Calculated properties

Q: What does PET-OMat-S (machine-learned potential) give for CaTiF6 (space group Fm-3m, No. 225)?
A: The cell volume per atom is 18.0 Å3/atom.
Measurements on CaTiF6 (R-3m) find a volume of 16.99 Å³/atom (diffraction).

Task: estimate the r²SCAN result for HfTaN3 (space group Pnma, No. 62).
Answer: magnitude of the Ta quadrupole coupling constant 1677 MHz and highest Ta NQR frequency 321 MHz

Q: What does r²SCAN give for KScSe2 (space group R-3m, No. 166)?
A: The E_f is -1.89 eV per atom.

Task: estimate the r²SCAN result for the Sc2Au4ZnAl (10-12) surface (space group P-3m1, No. 164).
Answer: workfunction 3.99 eV

Q: What does r2SCAN+rVV10 give for Co5Al4Ge (space group P4/mmm, No. 123) (uniaxially strained by +1% along [001])?
A: The N(E) within ~0.2 eV of EF is 0.350 states/eV per atom, the DOS spin polarization near EF is 54.20 % and the maximum local spin moment is 0.781 Bohr magnetons.

Q: What does r2SCAN+U shifted to the HSE06 gap give for Na2CuMnCl6 (space group P1, No. 1)?
A: The zero-frequency electronic refractive index is 1.72, the ε∞ is 2.96, the real part of the complex refractive index at 589 nm is 1.83, the Δn(λ → ∞) is 0.156, the optical anisotropy Δn (589 nm) is 0.327 and the direct absorption onset at α = 1 μm⁻¹ is 2.31 eV.

Q: What does r2SCAN+rVV10 give for a face-centered cubic gold(110)/Nowotny–Juza lithium zinc nitride (110) junction (remark: this method failed a lab check: work of separation)?
A: The W_sep is 1.65 J/m2.

Q: What does r2SCAN + SOC give for hole carriers in Ba2CaS3 (space group P-3m1, No. 164)?
A: The peak thermoelectric power factor per relaxation time at room temperature for a thermopower magnitude of 100 μV/K or more is 11 ×10¹⁰ W/(m K² s).

Task: estimate the r2SCAN and HSE06 result for CuZnPtO4 (space group Imma, No. 74).
Answer: frequency of the highest polar LO mode 668 cm⁻¹

Q: What does r²SCAN give for Al6As4O15 (space group C2221, No. 20)?
A: The calculated direct band gap is 4.49 eV.

Q: What does HSE give for a Ta dopant on a W site (Ta_W) in a-W25O75 (at.%) (site-averaged) (remark: this method missed its lab check; a learned potential made the glass; only 2 of 6 sites gave a value)?
A: The vertical CTL (-1 → 0) vs. VBM is -0.05 eV and the vertical (Franck–Condon) -1 → 0 transition level below the CBM is 3.77 eV.

Q: What does r²SCAN give for zircon-type TmVO4 (T = 300 K)?
A: The lattice thermal conductivity κL in the a direction is 6.9 W/mK, the b-direction phonon thermal conductivity kph is 6.9 W/mK and the κL,c is 8.6 W/mK.

Task: estimate the r²SCAN result for CoTe (space group P63/mmc, No. 194).
Answer: N(EF) with SOC 0.30 per eV per atom

Q: What does r2SCAN+rVV10 give for Sr3CaTe4 (space group Cmmm, No. 65)?
A: The phonon cutoff frequency is 195 cm⁻¹, the highest zone-centre LO frequency is 195 cm⁻¹, the arithmetic mean of the phonon frequencies is 104 cm⁻¹, the θD (from mean phonon frequency) is 200 K, the largest phonon band gap is 0 cm⁻¹ and the zero-point energy is 19.4 meV/atom.

Q: What does r2SCAN+rVV10 give for Fm-3m CdF2(111) on C2/c BiO2(001), fit 2?
A: The W_sep is 0.823 J/m2, the d_min (film–substrate) is 2.16 Å and the interface dipole barrier is -0.204 eV.

Task: estimate the r²SCAN result for Sr2Pt6SiB (space group R-3m).
Answer: N(EF) 0.21 per eV per atom